Computed values

1. TaNi2 [I4/mmm, no. 139], +2% uniaxial strain parallel to [110]: rev-vdW-DF2 atomic volume 13.2 Å³/atom; vs measured: unstrained TaNi2 (I4/mmm): volume 13.23 Å³/atom (diffraction)